DFT results

Hf₃S₂Se₂Te₂ (space group C2/m) was studied in rev-vdW-DF2, where its density of states within about 0.4 eV of the Fermi level equals 0.182 states/eV per atom.
Cr₂MgO₅ (space group Cmcm) (lattice fixed to that of MgV₂O₅) was studied in DFT-PBEsol, where its density of states within about 0.4 eV of the Fermi level equals 0.357 states/eV per atom, its spin polarisation near the Fermi level equals 93.36 % and its largest spin moment on one atom equals 1.921 μB.
ZnCo₃Re₂ (space group P-3m1) was studied in DFT-PBEsol (remark: doubtful: this method may have relaxed the cell to another structure than the given one), where its density of states within about 0.4 eV of the Fermi level equals 0.889 states/eV per atom, its spin polarisation near the Fermi level equals 12.60 % and its largest spin moment on one atom equals 1.036 μB.
Within TM, B2 LiMg (space group Pm-3m) is found to have a density of states within about 0.4 eV of the Fermi level of 0.414 states/eV per atom.
Within HISS, Ta₄SiSe₈ (space group F-43m) is found to have a density of states within about 0.4 eV of the Fermi level of 0.496 states/eV per atom.
Within vdW-DF, V_Te[0] (site 3 of 4) in Ba₂GeTe₅ (space group Cm) (calculated in a cell of 32 atoms) is found to have a density of states within about 0.4 eV of the Fermi level of 0.126 states/eV per atom.
W₂Ta₁₂TiZr (space group Fm-3) was studied in DFT (r2SCAN), where its density of states within about 0.4 eV of the Fermi level equals 0.907 states/eV per atom.
Vac_V[0] in VK₂Br₆ (space group Fm-3m) (calculated in a cell of 36 atoms) was studied in DFT-PBEsol, where its density of states within about 0.4 eV of the Fermi level equals 0.734 states/eV per atom, its spin polarisation near the Fermi level equals -49.90 %, its net spin moment of the cell equals 0.975 μB and its largest spin moment on one atom equals 0.576 μB.
V₅S₄Se₆ (space group P3m1) (ε = -3.6% along [1-100], all other strain components zero) was studied in DFT (LDA), where its density of states within about 0.4 eV of the Fermi level equals 0.637 states/eV per atom.
Within DFT-PBEsol, Sn_Mg in In₈Mg (space group I4/mmm) (sublattice concentration 1/4) is found to have a density of states within about 0.4 eV of the Fermi level of 0.458 states/eV per atom.
Mg2Ir5B2As (space group P4/mbm) was studied in optB88-vdW, where its density of states within about 0.4 eV of the Fermi level equals 0.282 states/eV per atom.
Within WC, UPb3 (space group P4/mmm) is found to have a density of states within about 0.4 eV of the Fermi level of 1.861 states/eV per atom and a largest spin moment on one atom of 2.306 μB. As measured, UPb3 (Pm-3m) has an ordered moment of 1.7 μB (polycrystal, for U, 4.2 K, powder neutron diffraction).